Computed values

Pm2Se3 in Pnma
functional: HSE06 hybrid DFT
remark: 4f levels left out
computed bandgap energy: 0.92 eV

YAlGa in P6̄m2
functional: GAM
remark: doubtful: it relaxed to a cell whose proportions differ from the given one's by over 8%
computed bandgap energy: 0.00 eV

ordered Rb₂Al₂.₅In₀.₅ in Imm2, +2% biaxial strain in the (001) plane, other dimensions held
functional: HSE06 hybrid DFT
computed bandgap energy: 0.39 eV

MgFeCrO₄ in Imma
functional: HSE06 hybrid DFT
computed bandgap energy: 2.74 eV

Ca6MgIn5 in Cmmm
functional: r2SCAN meta-GGA
computed bandgap energy: 0.00 eV

L10 MnNi
functional: r2SCAN+SOC
computed bandgap energy: 0.00 eV
measured: MnNi (L1_0, P4/mmm): band gap = 0 eV (a metal, no gap)

NaBeAs in P6₃/mmc, +2% biaxial strain in the (10-10) plane
functional: HSE12s
computed bandgap energy: 1.88 eV

YAl3C3 in Pnma
functional: HSE06 hybrid DFT
computed bandgap energy: 0.76 eV

cubic lead zirconate in Pm3̄m
functional: HSE06 hybrid DFT
computed bandgap energy: 3.48 eV

PtWSe4 in R-3m, 1 + 1 superlattice
functional: vdW-DF-cx
computed bandgap energy: 0.00 eV

YCrO₄F in P2₁/c
functional: HSE06 hybrid DFT
computed bandgap energy: 3.92 eV

tetragonal magnesium orthotitanate
functional: HSE06 hybrid DFT
computed bandgap energy: 5.23 eV

In2Nb6VCl18 in R-3
functional: HSE06 hybrid DFT
computed bandgap energy: 1.15 eV

TiGe in Immm
functional: MS2
computed bandgap energy: 0.00 eV

ZrCoP in P63/mmc
functional: HSE06 hybrid DFT
computed bandgap energy: 0.00 eV

Na₂CdSnS₄ in C2
functional: DFT-LDA
computed bandgap energy: 1.81 eV

SrCu2O3 in Cmmm
functional: LAK
computed bandgap energy: 0.00 eV

CrO(SO₄) in Pnma
functional: HSE06 hybrid DFT
computed bandgap energy: 1.59 eV

ordered Si₀.₅Ge₀.₅S in C2
functional: ωB97X
computed bandgap energy: 5.32 eV

Cs2PrErSe4 in P2/m
functional: HSE06 hybrid DFT
remark: 4f levels left out
computed bandgap energy: 2.53 eV

ScTi₄In₅ in P4/mmm
functional: r2SCAN meta-GGA
computed bandgap energy: 0.00 eV

SrZrPd2 in P4/mmm, -1.5% biaxial strain in the (001) plane, other dimensions held
functional: DFT (PBEsol)
computed bandgap energy: 0.00 eV

ordered GeSe₀.₈₇₅S₀.₁₂₅ in Cc
functional: HSE06 hybrid DFT
computed bandgap energy: 0.91 eV

ordered In₀.₅Ga₀.₅P₀.₂₅Sb₀.₇₅ in P3m1, +1.6% uniaxial strain along [0001], other dimensions held
functional: DFT (PBEsol)
computed bandgap energy: 0.00 eV

KCdN₃O₆ in R3
functional: HSE06 hybrid DFT
computed bandgap energy: 4.01 eV

orthorhombic AgCNS in Pnnm, +2% uniaxial strain along [001]
functional: GW (G0W0 from r2SCAN)
computed bandgap energy: 3.87 eV
measured: AgCNS (C2/c): band gap = 3.4 eV (powder, nanostructure, diffuse reflectance)

MoNb₃C₂N₂ in P3m1
functional: HSE06 hybrid DFT
computed bandgap energy: 0.00 eV

V₂CrS₆ in P3̄1m
functional: HSE06 hybrid DFT
computed bandgap energy: 0.00 eV

Cu₃Al₅ in Fmm2, on the lattice of Ag3Al5
functional: HSE06 hybrid DFT
computed bandgap energy: 0.00 eV

VNi₂Pd in P4/mmm
functional: DFT (PBEsol)
computed bandgap energy: 0.00 eV

YPd₃In₂ in Pnma
functional: r2SCAN meta-GGA
computed bandgap energy: 0.00 eV

Cu2CdI4 in P-42m
functional: HSE06 hybrid DFT
computed bandgap energy: 2.43 eV